Q: What does DFT (LDA) give for TiVC2 (P4/mmm)?
A: The average DOS within approximately ±0.2 eV of the Fermi level is 0.413 states/eV per atom and the average v_F is 4.423 10⁵ m/s.

Q: What does r2SCAN+U give for K6Co4O11 (C2/m)?
A: The density ρ is 2.90 g cm⁻³ and the energy relative to competing phases is 73 meV/atom.

Q: What does DFT-r2SCAN give for SrCuSF (P4/nmm)?
A: The V/N is 16.8 Å3/atom.
Experimentally, it has a volume of 16.94 Å³/atom (diffraction).

Task: estimate the DFT-r2SCAN result for Rb2PtH6 (P-3m1).
Answer: net spin moment 0.00 μB/atom

Q: What does r2SCAN+rVV10 fit to orders, Monte Carlo give for Cr2S2BrCl (Pmm2)?
A: The Curie temperature from energy mapping is 179 K.

Q: What does vdW-DF give for AgScO2 (I4_1/amd)?
A: The wavenumber of the lowest-lying optical phonon at the Brillouin zone centre (negative if imaginary) is -159.9 1/cm.

Task: estimate the r2SCAN+U result for K2Co2O3 (C2).
Answer: density ρ 3.24 g cm⁻³

Task: estimate the PET-OMAD-S (machine-learned potential) result for wurtzite HgTe (P6_3mc).
Answer: C44 8.95 GPa, polycrystalline Poisson's ratio ν (Hill average) 0.378, longitudinal sound velocity v_l (polycrystalline) 2.550 km/s, polycrystalline transverse sound velocity 1.128 km/s and θ_D from elastic constants 116.3 K
In the lab, HgTe (F-43m) shows a Poisson's ratio of 0.344 (isotropic average of measured elastic constants) and a longitudinal speed of sound of 2.76 km/s (298 K). In the lab, HgTe (zinc blende, F-43m) shows a Debye temperature of 142 K (from elastic constants).

Q: What does DFT-r2SCAN give for LuPtSi2 (Immm)?
A: The net spin moment is 0.00 μB/atom.

Q: What does DFT-r2SCAN give for Li2NbOF5 (Cm)?
A: The ΔH_f is -3.25 eV/atom.

Task: estimate the DFT-r2SCAN result for Os (P6/mmm) (spin polarization neglected).
Answer: bulk elastic modulus 329 GPa
Experimentally, Os (P63/mmc) has a bulk modulus of 399 GPa (powder, room-temperature compression).

Q: What does PBEsol+DMFT at 300 K give for MgMnVTe3 (P-6c2) (double counting: following, kelvin: 300)?
A: The spectral weight on magnetic ions normalised to the total at the poorer edge of the DMFT energy gap, assigned 0 if there is no gap or a broad band sets it is 27 %.

Q: What does AM05 give for TiNbN2 (P-6m2)?
A: The average DOS within approximately ±0.2 eV of the Fermi level is 0.597 states/eV per atom and the average v_F is 2.530 10⁵ m/s.

Task: estimate the DFT-r2SCAN result for TlAlW2O8 (P-3m1).
Answer: V/N 16.6 Å3/atom

Q: What does r2SCAN+rVV10 give for CsGeIBr2 (P4mm)?
A: The density ρ is 4.56 g cm⁻³ and the cohesive energy is 2.97 eV/atom.

Task: estimate the WC result for a 2D form of ReWTe3S.
Answer: electron work function 4.57 eV

Q: What does WC give for NbGe3 (I4/mmm)?
A: The ΔH_f is 0.07 eV/atom.

Q: What does DFT-r2SCAN give for ReO3 (Cmcm)?
A: The r2SCAN resistivity of a square wire of width 8 nm at room temperature is 11.3 uOhm cm.

Task: estimate the DFT-PBE result for K3Mn2Si2O8 (P2).
Answer: highest magnetic moment on any atom 3.86 Bohr magnetons, saturation magnetization 0.00 T and energetic preference for ferromagnetism over the lowest-lying alternative ordering -7 meV per magnetic atom

Task: estimate the DFT-PBEsol result for the (11-20) surface of CdHgS2 (R3m) (4.1 Å film).
Answer: calculated direct band gap 1.607 eV

Q: What does an independent-particle absorption spectrum (r2SCAN, shifted to HSE06's gap) give for delafossite CuTaN2 (R-3m)?
A: The IPA optical dielectric constant is 11.06, the IPA birefringence Δn(0) in the static limit is 0.254, the n(0) (IPA) is 3.33, the polarization anisotropy of the absorption onset is 0.00 eV and the calculated offset of the absorption edge above E_g is 0.22 eV.

Task: estimate the SCAN result for rhombohedral GeTe (-1.6% biaxial strain parallel to (0001)) (remark: doubtful: the gap is so narrow that the bands may be inverted).
Answer: hole effective mass m_h* harmonically averaged over directions 0.120 m0
In the lab, GeTe (R3m) shows a hole mass of 0.3 m_e (2e+20 carriers per cm³, density-of-states).

Q: What does r2SCAN+rVV10 give for RbTlSe2 (I4/mcm)?
A: The density ρ is 6.10 g cm⁻³, the energy relative to competing phases is -49 meV/atom and the cohesive energy is 2.96 eV/atom.

Task: estimate the DFT (LDA) result for a 2D form of NbOS (bilayer, one layer rotated by 180°, O at the hollow site).
Answer: average DOS within approximately ±0.2 eV of the Fermi level 1.189 states/eV per atom